Calculated properties

Task: estimate the DFT-HSE06 result for NaLiSrBr₄ (space group Cm, #8) (at p = 4 GPa).
Answer: theoretical band gap 5.5 eV

Measurements on MoSSe (P3m1) find a band gap of 1.96 eV (film, 1 layer, 13 K, scanning tunnelling spectroscopy).
Task: estimate the BLYP result for MoSSe (space group Cm, #8).
Answer: theoretical band gap 0.9 eV

Q: What does DFT-PBEsol give for CdIn₂SiO₆ (space group R3, #146) (R3 chemical order, 62% hetero-pairs)?
A: The theoretical band gap is 1.3 eV.

Task: estimate the DFT-r2SCAN result for La2MgPt2Zn3 (space group Cm).
Answer: theoretical band gap 0.0 eV

Task: estimate the r2SCAN+rVV10 result for ZnCO3·5H2O (space group P1).
Answer: theoretical band gap 4.8 eV

Q: What does HISS give for HgSnSe (space group P3m1, #156)?
A: The theoretical band gap is 0.2 eV.

Measurements on unstrained NbN (phase not stated) find a band gap of 0 eV (a metal, no gap).
Task: estimate the DFT-HSE06 result for δ′-NbN (uniaxial [11̄00] strain of +1.5%).
Answer: theoretical band gap 0.0 eV

Task: estimate the DFT-HSE06 result for HgZnTe₂ (space group Pmn2₁, #31).
Answer: theoretical band gap 0.9 eV